DFT results

According to r2SCAN, tetragonal sodium thallium tungsten oxide NaTlW<sub>2</sub>O<sub>8</sub> [I-4] has a D<sub>calc</sub> of 8.04 g/cm^3, an energy relative to the most stable decomposition products of 49 meV per atom and a cohesive energy E<sub>c</sub> of 5.47 eV per atom.
As measured, ZnCO3 (R-3c) has a formation enthalpy of -812.78 kJ/mol (smithsonite, 298 K). According to MACE-MPA-0+D3(BJ) (machine-learned potential), smithsonite (ZnCO3) [R-3c] has a ΔE<sub>f</sub> of -1.6 eV per atom.
At the r2SCAN level, wurtzite manganese(II) oxide [P6<sub>3</sub>mc] shows a calculated minimum direct energy gap of 0.66 eV.
At the r2SCAN+U level, rhombohedral nickel palladium oxide Ni<sub>4</sub>PdO<sub>5</sub> [R-3m] shows a calculated band gap of 1.4 eV.
According to r2SCAN with spin-orbit coupling, tetragonal SrHg<sub>3</sub>Pb intermetallic [I4mm] has a r2SCAN average energy separation of spin-split bands at the Fermi level of 147 meV.
According to constrained RPA (on PBEsol's bands without spin), CdCl2-type nickel(II) iodide [R-3m] has a Hund's exchange J<sub>H</sub> of the frontier d bands from constrained RPA of 0.27 eV, an energy cost of moving an electron between two ions divided by the hopping broadening of its orbitals of 1.99, a U/W (cRPA, frontier d bands) of 1.52 and an on-site Coulomb repulsion U in the frontier d bands from constrained RPA of 1.5 eV.
At the r2SCAN+rVV10 level, tetragonal calcium osmium aluminum boride CaOs<sub>2</sub>Al<sub>2</sub>B [P4/mmm] shows a magnetic moment of 0.0 μ_B/atom.
According to r2SCAN+rVV10, cubic barium cadmium telluride Ba<sub>2</sub>CdTe [Fm-3m] has a ΔE<sub>f</sub> of -0.9 eV per atom.
At the r2SCAN level, cubic Tm<sub>4</sub>RhHg<sub>3</sub> intermetallic [Im-3m] shows a V/N of 23 Å^3/atom.
At the r2SCAN+rVV10 level, tetragonal protactinium iron antimonide Pa<sub>2</sub>FeSb<sub>4</sub> [P-4m2] shows a D<sub>calc</sub> of 9.69 g/cm^3, a cohesive energy E<sub>c</sub> of 4.78 eV per atom and an electronic density of states at the Fermi level N(E<sub>F</sub>) of 0.407 per eV per atom.
At the r2SCAN level, Ni3VS4 [C2/m] shows a D<sub>calc</sub> of 5.09 g/cm^3, an energy relative to the most stable decomposition products of 45 meV per atom, a cohesive energy E<sub>c</sub> of 4.47 eV per atom and an electronic density of states at the Fermi level N(E<sub>F</sub>) of 0.26 per eV per atom.
When InP (F-43m) is measured, the electron mass is 0.075 m_e (band edge). At the PBE level, zinc blende indium phosphide [F-43m] shows an electron effective mass of 0.05 m₀.
According to r2SCAN, AcNbO4 [I41/a] (remark: without LO-TO splitting) has a top zone-centre optical mode of 814 cm⁻¹.
At the HSE06 level, Ni2SiO4 [Fd-3m] shows a magnetic moment of 0.0 μ_B/atom.
According to HSE06, tetragonal sodium silver indium selenide NaAgIn<sub>2</sub>Se<sub>4</sub> [I-4] has a calculated band gap of 1.6 eV.
At the PBEsol level, Rb3AsSe4 [R3c] shows a V/N of 34 Å^3/atom.
According to r2SCAN+rVV10, tetragonal ruthenium titanium antimonide Ru<sub>2</sub>TiSb [I4/mmm] has a D<sub>calc</sub> of 10.07 g/cm^3, a cohesive energy E<sub>c</sub> of 5.76 eV per atom and an electronic density of states at the Fermi level N(E<sub>F</sub>) of 0.41 per eV per atom.
According to r2SCAN, UTa2Nb2 [R-3m] has a highest magnetic moment on any atom of 1.31 μ_B, a magnetisation μ<sub>0M</sub> of 0.21 T, a magnitude of the spin polarisation of the Fermi-level density of states of 20 % and an energy of the lowest non-ferromagnetic order relative to the ferromagnetic state of 16 meV per magnetic atom.
According to r2SCAN, tetragonal lithium manganese germanide LiMn<sub>2</sub>Ge<sub>2</sub> [I4/mmm] has a D<sub>calc</sub> of 4.93 g/cm^3, an energy relative to the most stable decomposition products of 77 meV per atom, a cohesive energy E<sub>c</sub> of 3.32 eV per atom and an electronic density of states at the Fermi level N(E<sub>F</sub>) of 0.41 per eV per atom.
At the r2SCAN level, tetragonal titanium aluminum carbide TiAl<sub>3</sub>C [P4/mmm] shows a calculated band gap of 0.0 eV.
Experiment gives AgCl (Fm-3m) a highest zone-centre phonon of 105 cm⁻¹ (290 K, far-infrared reflection). According to PBEsol, rock salt silver chloride [Fm-3m] (remark: without LO-TO splitting) has a top zone-centre optical mode of 118 cm⁻¹.
At the phonons alone in r2SCAN, at 300 K level, YMgAl [P-62m] shows an electron MFP at 300 K from r²SCAN of 21.1 nm.
In the lab, Ca (Fm-3m) shows a Poisson's ratio of 0.305, a longitudinal speed of sound of 4.39 km/s, a transverse speed of sound of 2.49 km/s and a Debye temperature of 230 K (fcc, low-temperature value). According to PBEsol, fcc calcium [Fm-3m] has a Voigt-Reuss-Hill Poisson ratio ν<sub>VRH</sub> of 0.308, a longitudinal sound speed in the polycrystalline material of 4.175 km s⁻¹, a shear sound speed (polycrystalline) of 2.200 km s⁻¹ and a Debye temperature derived from elastic moduli of 213.0 K.
At the PBEsol against the same structure level, calcium metaborate(I) (compare: structure) shows a ΔE (PBEsol) with respect to the trial's reported lower-lying structure of 44 meV per atom.